According to r2SCAN with HSE06 band edges, substitutional Li on the Mg site in MgAu2F8 (space group P21/c, no. 14) (remark: further charges may be stable) has a no. of unpaired e⁻ (charge 0) of 1 and a no. of unpaired e⁻ (charge -1) of 0.00.

At the r2SCAN meta-GGA level, Ba3SrP2N6 (space group P-3m1, no. 164) shows a mean Bader effective charge QB of Ba of 1.51 e, a mean Bader effective charge QB of Sr of 1.55 e, a mean Bader effective charge QB of P of 3.13 e and a mean Bader effective charge QB of N of -2.06 e.

At the r2SCAN meta-GGA level, VCoGe (space group F-43m) shows an energy above the convex hull of 0.0 meV/atom, a cohesive energy per atom of 4.80 eV atom⁻¹ and a ρ of 7.41 g/cc.

According to MGGAC, NbGe2 (space group Fddd, no. 70) has an electronic DOS in a window of about ±0.2 eV centered on the Fermi energy of 0.328 states/eV per atom.

According to r2SCAN meta-GGA, CaBiO3 (space group R3, no. 146) (remark: signs depend on the cell's orientation) has a piezoelectric tensor component e11 of -0.09 C/m2, a piezoelectric tensor component e14 of -0.23 C/m2, a piezoelectric tensor component e15 of 0.71 C/m2, a piezoelectric tensor component e22 of 0.09 C/m2, a piezoelectric tensor component e31 of 0.08 C/m2 and a piezoelectric tensor component e33 of 1.78 C/m2.

According to r2SCAN meta-GGA, K3Tl3SnO8 (space group R-3m) (at 300 K) has a cutoff frequency for 50% of the phonon heat transport of 45 1/cm and a cutoff frequency for 90% of the phonon heat transport of 126 1/cm.

At the DD-r2SCANH level, MgZn7O8 (space group P3m1, no. 156) (-3% isotropic strain within the (0001) plane) shows a computed bandgap of 3.78 eV.

According to r2SCAN meta-GGA, a neutral missing Gd atom in GdRe4Si2 (space group Pnnm, no. 58) (μ_Gd at the Gd-rich limit) has a formation energy E_f of 4.64 eV.

According to HSE06 hybrid DFT, the (001) face of CaNi2O3(O2) (space group Pmmn, no. 59) (top layer 2 O, then Ca and O, from the bulk band edges) has a surface electron affinity χ of 5.80 eV.

In the lab, IrGe (Pnma) shows a formation enthalpy of -66.2 kJ/mol (by direct synthesis calorimetry). At the SCAN level, IrGe (space group P63mc) (remark: doubtful: it includes the strain energy of another functional's geometry) shows a formation enthalpy of 0.14 eV atom⁻¹.

At the r2SCAN+rVV10 level, La6As2PTe3 (space group C2/m, no. 12) shows a spectral extent of optical hyperbolicity of 0.00 eV and an avg. Im ε_inter for λ from 800 to 2500 nm of 5.7.

At the r2SCAN+U+rVV10 level, CeVBr6 (space group C2/m, no. 12) shows an energy above the convex hull of 99 meV/atom and a ρ of 4.54 g/cc.

At the r2SCAN meta-GGA level, Pt2NiIn (space group I4/mmm) shows a magnetic moment of 0.24 μB/atom.

At the rVV10 level, Mo2CrS2Se4 (space group P3m1) (remark: not the ground state; doubtful) shows a formation enthalpy of -0.60 eV atom⁻¹.

According to r2SCAN+rVV10, TaNiS5 (space group Cmcm, no. 63) has a reflectance (λ = 450 nm) of 38 %, a reflectance (λ = 550 nm) of 48 %, a reflectance (λ = 633 nm) of 46 % and a reflectance (λ = 650 nm) of 45 %.

At the PBE0 level, the complex formed by substitutional As on the Si site and a missing O atom in alpha-quartz SiO2 (space group P3221, no. 154) (remark: the host may rearrange around As_Si–v_O(+1)) shows a trap level Et − Ev (0/+1) of 5.36 eV.

According to r2SCAN with HSE06 band edges, a Hf self-interstitial in Hf3O3N2 (space group Cm, no. 8) has a zero-phonon transition energy for hole capture by the q = +3 defect of 2.68 eV, an E_rel (h⁺ capture at q = +3) of 0.69 eV, a mean phonon energy Eph for capture of a hole by the +3 charge state of 64 meV, a lower limit on the Huang–Rhys factor for hole capture by a center of charge +3 of 10.8, a ΔEb (classical, nonradiative hole capture, q = +3) of 1.44 eV and a photoluminescence peak energy for radiative recombination of a valence-band hole with the defect in charge state +3 of 1.99 eV.

At the r2SCAN+rVV10 level, C21H16FN (space group P-1, no. 2) shows a 2p orbital population per F atom (occupied states) of 5.3 and a centre of gravity of the occupied F 2p states with respect to the top of the valence band of -6.70 eV.

At the r2SCAN meta-GGA level, La2Rh2Sb (space group P4/mbm, no. 127) shows a mean Bader atomic volume of lanthanum of 21.1 Å³, a mean Bader atomic volume of rhodium of 22.5 Å³ and a mean Bader atomic volume of antimony of 29.1 Å³.

At the r2SCAN meta-GGA level, Hf3ZrAg2 (space group P4mm, no. 99) shows a density of states at the Fermi level of 0.40 per eV per atom.

According to r2SCAN meta-GGA, CsNaAgF6 (space group C2) has an energy above the convex hull of 31 meV/atom, a cohesive energy per atom of 3.06 eV atom⁻¹ and a ρ of 3.45 g/cc.

At the r2SCAN meta-GGA level, BaBiO2F (space group P21/m, no. 11) shows a density of states effective mass for electrons of 1.6 m0, a CB effective density of states at 300 K of 5.1e+19 cm^-3, a ΔE to next CB of 1.13 eV, an effective hole mass of 1.7 m0, a valence-band density-of-states effective mass of 1.6 m0 and a valence-band effective DOS at 300 K of 5.3e+19 cm^-3.

At the r2SCAN+rVV10 level, La4SiBi2 (space group I-42d, no. 122) shows an average volume per atom of 32.3 Å^3/atom.

At the r2SCAN meta-GGA level, Mg3Zr2Ga3 (space group Pmmm, no. 47) shows a L* of 78, an a* value of -2, a CIELAB b* (+ yellow, − blue) of 0.00 and a C* (CIELAB color) of 2.

At the r2SCAN meta-GGA level, Ca3Cu2In3 (space group C2/m, no. 12) shows an ε″ (interband, 3 eV) of 7.2 and an ε″ (interband, 5 eV) of 4.5.

At the HSE06+SOC level, holes in beta-Li3TaO4 shows a Seebeck coefficient at 600 K and a carrier concentration of 1e+18 cm⁻³ of 838 uV/K, a Seebeck coefficient at 600 K and a carrier concentration of 1e+19 cm⁻³ of 639 uV/K, a Seebeck coefficient at 600 K and a carrier concentration of 1e+20 cm⁻³ of 442 uV/K and a Seebeck coefficient at 600 K and a carrier concentration of 1e+21 cm⁻³ of 249 uV/K.

At the r2SCAN+U level, Rb2LiTiF6 (space group Immm, no. 71) shows a c-axis hole effective mass of 15 m0, a hole mass along the a-axis of 29 m0 and a hole effective mass along b of 34 m0.

At the r2SCAN meta-GGA level, MgScAlO4 (space group R3m, no. 160) (remark: signs depend on the cell's orientation) shows a r22 (ionic) of 0.57 pm/V, a r33 (ionic) of 0.32 pm/V, a r13 (ionic) of 0.21 pm/V and a r51 (ionic) of -0.08 pm/V.

At the r2SCAN+U level, InAlCr2O6 (space group R3, no. 146) shows an average volume per atom of 10.1 Å^3/atom.

According to r2SCAN meta-GGA, Fe4Pd5Pt4 (space group I4/m, no. 87) has a Drude plasma frequency of 4.27 eV, a root-mean-square Fermi velocity of 4.20 ×10⁵ m/s, a ρ0λ product of 16.1 ×10⁻¹⁶ Ω m², an ωp,min of 4.09 eV, a maximum plasma energy ħω_p of 4.63 eV and a ρλ product along the best axis of 11.5 ×10⁻¹⁶ Ω m².

At the HSE12 level, RbICl2 (space group P63/mmc) shows a CBM effective mass of 0.88 m0.

At the r2SCAN+rVV10 level, CsSbS2 (space group P21/c) shows a mean Bader atomic volume of cesium of 37.4 Å³, a mean Bader atomic volume of antimony of 25.4 Å³ and a mean Bader atomic volume of sulfur of 32.8 Å³.